Computed values

| Compound | Space group | experiment | Theory | Remark | Result |
|---|---|---|---|---|---|
| melt-quenched amorphous 69TiO2–14.9Nb2O5–16.1HfO2 (mol%) | - | - | r2SCAN+rVV10 | a learned potential made the glass | electronic contribution to the dielectric constant 5.23; relative permittivity ε_r (static) 27.5 |
| ScOF | No. 61 | ScOF (P21/c): volume = 11.46 Å³/atom (diffraction) | r2SCAN | - | mean atomic volume 11.2 Å3/atom |